DFT results

compound, symmetry, system, functional, result, lab value
CaCo2N2, I4/mcm, -, DFT (r2SCAN), bare Drude plasma energy 2.47 eV; minimum unscreened ħω_p over polarizations 0.67 eV; position of the lowest plasmon resonance 12.39 eV; solar absorptance of an opaque sample 54 %; width of the hyperbolic frequency range 0.35 eV, -
Au-Cd compound Au2Cd3, P-3m1, -, DFT (r2SCAN), formation energy from the elements -0.22 eV/atom, -
La-Sn-Bi compound La2SnBi4, I4/mmm, -, r2SCAN+rVV10, total DOS at the Fermi energy calculated with SOC 0.58 per eV per atom, -
IrIn6, P4/mmm, -3% biaxial strain in the (110) plane, DFT (PBEsol), lowest q = 0 optical phonon frequency ν_opt (minus sign if imaginary) 37.27 cm⁻¹, -
chalcopyrite CdGeAs2, I-42d, -, hybrid DFT (HSE06), theoretical energy gap 0.45 eV, band gap 0.57 eV
SrNiPdSb2, P4/nmm, 121Sb Mössbauer spectrum, DFT (r2SCAN), average isomer shift relative to InSb 0.45 mm/s, -
Ca-Cu-Ag compound Ca2Cu15Ag2, R-3m, -, DFT (r2SCAN), closest Cu–Cu contact distance 2.46 Å; closest Ag–Ag contact distance 2.61 Å; closest Ca–Ag contact distance 3.00 Å, -
Ho2PdTl2In6, P4/mmm, -, DFT (r2SCAN), formation energy from the elements -0.46 eV/atom, -
ordered VTe0.5Se1.5, Pm, -, r2SCAN+rVV10, second-order elastic constant C46 -7.0 GPa, -
Fe-Ir-Al compound Fe4IrAl5, Pmmm, -, DFT (r2SCAN), second-order elastic constant C11 255 GPa; second-order elastic constant C12 121 GPa; second-order elastic constant C13 81.0 GPa; second-order elastic constant C22 150 GPa; second-order elastic constant C23 120 GPa; second-order elastic constant C33 340 GPa, -
Rb2BiInTe4 (rubidium bismuth indium telluride), I-42m, -, r2SCAN shifted to the HSE06 gap + SOC, theoretical E_onset − Eg 0.72 eV; direct absorption onset at α = 10 μm⁻¹ 1.48 eV; optical absorption coefficient for vertical transitions at a wavelength of 589 nm 13 per μm; ideal solar cell efficiency for a 0.5 μm thick absorber with direct absorption only 10.7 %, -
NiAs-type CoAs(10-11), -, -, DFT (r2SCAN), E_vac − EF 4.77 eV, -